First-principles data

Bi2O2Se (I4/mmm), at 10 GPa by r2SCAN meta-GGA => absolute entropy at 298.15 K 153.10 J/(mol K) [experiment: Bi2O2Se (I4/mmm): standard entropy 180 J/(mol K) (at 298 K, from decomposition pressures)]
tetragonal MgScNO (P4/mmm) by DFT (PBEsol) => absolute entropy at 298.15 K 61.60 J/(mol K)
hexagonal K3As (P6_3/mmc) by PET-OMAD-S (machine-learned potential) => absolute entropy at 298.15 K 196.36 J/(mol K)
trigonal GaAl2Sb3 (P3m1) by DFT (PBEsol) => absolute entropy at 298.15 K 211.32 J/(mol K)